Simulation summary

r²SCAN predicts that LiLa(CN2)2 [C2/c] has an enthalpy of formation of -0.85 eV per atom. r2SCAN+rVV10 gives FeCrO2(OH)2 [Pm] an enthalpy of formation of -1.69 eV per atom. PBEsol predicts that MgGeN2 [P3m1] (remark: doubtful) has an enthalpy of formation of -0.50 eV per atom. r²SCAN gives CoBe4 [P-3m1] an enthalpy of formation of 0.05 eV per atom. SCAN gives MoTaCN [P4/mmm] (remark: doubtful: it includes the strain energy of another functional's geometry) an enthalpy of formation of -0.38 eV per atom. PBEsol predicts that K2CN2 [C2/m] has an enthalpy of formation of -0.51 eV per atom. r2SCAN+rVV10 predicts that NaCa2YO4 [Pmmm] has an enthalpy of formation of -3.18 eV per atom. r2SCAN+rVV10 predicts that NaB3O5 [P2_1] has an enthalpy of formation of -2.56 eV per atom. When Na2B6O10 (phase not stated) is measured, the formation enthalpy is -1101.4 kcal/mol (298 K). PBEsol gives Ca2BiH2 [I4/mmm] an enthalpy of formation of -0.76 eV per atom. r²SCAN gives KCaBi [P4/nmm] an enthalpy of formation of -0.88 eV per atom. r2SCAN+U gives Cr3F7 [C2/m] an enthalpy of formation of -2.81 eV per atom. HSE06 predicts that CuGaGe2P4 [Pmm2] has an enthalpy of formation of -0.20 eV per atom. PBE gives LiMg2Si [Fm-3m] an enthalpy of formation of -0.04 eV per atom. r2SCAN+rVV10 predicts that KHTe [Amm2] has an enthalpy of formation of -0.59 eV per atom. PBE predicts that LaGdFeC2 [Pnma] has an enthalpy of formation of -0.17 eV per atom. r2SCAN+rVV10 predicts that K2InTaSe4 [I-42m] has an enthalpy of formation of -1.06 eV per atom. LDA gives MgZnCdO3 [Cm] (remark: doubtful: it includes the strain energy of another functional's geometry) an enthalpy of formation of -1.79 eV per atom. r²SCAN predicts that ThU3B8 [P6/mmm] has an enthalpy of formation of -0.52 eV per atom. r²SCAN gives T2-Ta5SiB2 an enthalpy of formation of -0.74 eV per atom. PW91 gives ZrPt3 [P63/mmc] an enthalpy of formation of -1.03 eV per atom. MACE-MPA-0 (machine-learned potential) gives β-Mg3As2 an enthalpy of formation of -0.59 eV per atom. Experiment gives Mg3As2 (phase not stated) a formation enthalpy of -88.8 kcal/mol (298 K). HSE06 gives AcOF [P4/nmm] an enthalpy of formation of -3.97 eV per atom. r²SCAN gives ZnBe2N2 [P-4m2] an enthalpy of formation of -0.79 eV per atom. r2SCAN+rVV10 predicts that YNi2Be2 [I4/mmm] has an enthalpy of formation of -0.32 eV per atom. r²SCAN predicts that Ba2YAsO6 [Fm-3m] has an enthalpy of formation of -2.84 eV per atom. r²SCAN predicts that EuGe2-type CaSi2 has an enthalpy of formation of -0.41 eV per atom. Measurements on CaSi2 (R-3m) find a formation enthalpy of -113 kJ/mol (at 298 K, from vapour pressures by Knudsen effusion). r2SCAN+rVV10 predicts that SrBiI [P2_1/m] has an enthalpy of formation of -1.37 eV per atom. r2SCAN+rVV10 predicts that Sn2P2Se6 [Pc] has an enthalpy of formation of -0.30 eV per atom. r²SCAN predicts that Cs2Rh3Hg3Pb4 [P6/mmm] has an enthalpy of formation of -0.20 eV per atom. r²SCAN gives LaTh2BiSb2 [P-3m1] an enthalpy of formation of -1.14 eV per atom. r2SCAN+D4 gives Ho(IO3)3 [R-3] an enthalpy of formation of -1.09 eV per atom. In the lab, Ho(IO3)3 (phase not stated) shows a formation enthalpy of -1381 kJ/mol (298.15 K). optB86b-vdW gives tetradymite-type Hf2PTe2 an enthalpy of formation of -1.05 eV per atom.